{"compound": "monoclinic LaScTl2Se4", "space_group": "P2/m, no. 10", "system": "zinc at the thallium position (Zn_Tl) (site 2 of 2), 1 in every 8 substituted", "method": "r2SCAN meta-GGA", "net μ_spin per cell [μ_B]": 1, "max. atomic spin moment ms [μ_B]": 0.256}
{"compound": "orthorhombic MgPdF4", "space_group": "Cmmm, no. 65", "method": "HSE06 hybrid DFT", "theoretical VBM–CBM gap [eV]": 4.0}
{"compound": "Y6InBiO2", "space_group": "Fm-3m", "system": "+1% uniaxial strain along [110]", "method": "sX-LDA", "density of states N(E) averaged over approximately EF ± 0.2 eV [states/eV per atom]": 0.840}
{"compound": "orthorhombic Sr2SnSe3", "space_group": "Immm, no. 71", "method": "r2SCAN+rVV10", "stiffness matrix element C44 [GPa]": 17.4, "stiffness matrix element C55 [GPa]": 51.7, "stiffness matrix element C66 [GPa]": 17.8}
{"compound": "beta-Si3N4", "system": "phosphorus at the silicon position adjacent to oxygen at an interstitial site (P_Si–O_i)", "method": "HSE06 hybrid DFT", "remark": "the host may rearrange around P_Si–O_i(-3); the host may rearrange around O_i(-2)", "binding energy of the complex (P_Si^- + O_i^2- -> (P_Si–O_i)^3-, energy released on pairing) [eV]": 0.16}
{"compound": "tetragonal Ca2SeH2", "space_group": "I4/mmm, no. 139", "system": "at the lattice parameters of Sr2SeH2", "method": "HSE06 hybrid DFT", "theoretical VBM–CBM gap [eV]": 2.6}
{"compound": "Ag4Bi2O5", "space_group": "Pnna", "system": "(101) surface", "method": "r2SCAN meta-GGA", "surface energy [J m-2]": 0.3}
{"compound": "monoclinic Cu5Au7", "space_group": "C2/m, no. 12", "method": "r2SCAN meta-GGA", "absorption cross section per unit volume of a small sphere in water from 400 to 700 nm [μm²/μm³]": 29, "absorption cross section per unit volume of a small sphere in water from 700 to 1350 nm [μm²/μm³]": 1.8}
{"compound": "Ni5Si2", "space_group": "Cccm", "system": "(110) surface", "method": "r2SCAN meta-GGA", "remark": "on (110), O next to Si, H to Ni", "dissociation barrier of adsorbed H2O (r2SCAN) [eV]": 1.13, "ΔE‡_diss from H2O(g) (r²SCAN) [eV]": 0.46, "transition-state energy ETS for dissociative adsorption of H2O (r²SCAN) [eV]": 0.456}
{"compound": "tetragonal CrNi4", "space_group": "I4/m, no. 87", "system": "at the lattice parameters of MoNi4", "method": "HSE06 hybrid DFT", "density of states N(E) averaged over approximately EF ± 0.2 eV [states/eV per atom]": 0.669}
{"compound": "6H-ZnS", "system": "at a pressure of 4.5 GPa", "method": "HSE06 hybrid DFT", "volume [Å3/atom]": 19, "experimental value": "ZnS (4-layer polytype, P63mc) at ambient pressure: volume = 19.81 Å³/atom (diffraction)"}
{"compound": "wurtzite AlN", "space_group": "P63mc", "system": "interstitial Cr, in the growth that favours it most", "method": "r2SCAN with HSE06 band edges", "formation energy at the VBM for charge state +4 [eV]": -0.50, "formation energy at the VBM for charge state +3 [eV]": -1.19, "formation energy at the VBM for charge state +2 [eV]": 0.83, "formation energy at the VBM for charge state +1 [eV]": 3.75, "formation energy at the VBM for charge state 0 [eV]": 8.12, "formation energy at the VBM for charge state -1 [eV]": 14.31}
{"compound": "monoclinic C5H12F5N2P", "space_group": "Cc, no. 9", "method": "r2SCAN+rVV10", "average QTAIM atomic volume of C [Å³]": 8.4, "average QTAIM atomic volume of H [Å³]": 5.8, "average QTAIM atomic volume of P [Å³]": 2.6, "average QTAIM atomic volume of N [Å³]": 10.6, "average QTAIM atomic volume of F [Å³]": 14.1}
{"compound": "tetragonal Sr(NH2)2", "space_group": "I4_1/amd, no. 141", "system": "holes", "method": "HSE06+SOC", "highest power factor normalised by the relaxation time at 300 K [×10¹⁰ W/(m K² s)]": 41, "highest power factor normalised by the relaxation time at 600 K [×10¹⁰ W/(m K² s)]": 70, "highest power factor normalised by the relaxation time at 900 K [×10¹⁰ W/(m K² s)]": 82}
{"compound": "tetragonal NaKSeO4", "space_group": "I-4, no. 82", "method": "SevenNet-l3i5 (machine-learned potential)", "E_f [eV/atom]": -1.4}
{"compound": "orthorhombic CsZnRuF6", "space_group": "Imma, no. 74", "method": "r2SCAN meta-GGA", "Zn quadrupolar coupling constant CQ (absolute value) [MHz]": 12.3, "highest Zn NQR frequency [MHz]": 3.68, "principal component of the electric field gradient at the ruthenium site [×10²¹ V/m²]": -21.2, "asymmetry parameter η of the Ru EFG tensor": 0.18, "Ru quadrupolar coupling constant CQ (absolute value) [MHz]": 236, "highest Ru NQR frequency [MHz]": 70.2}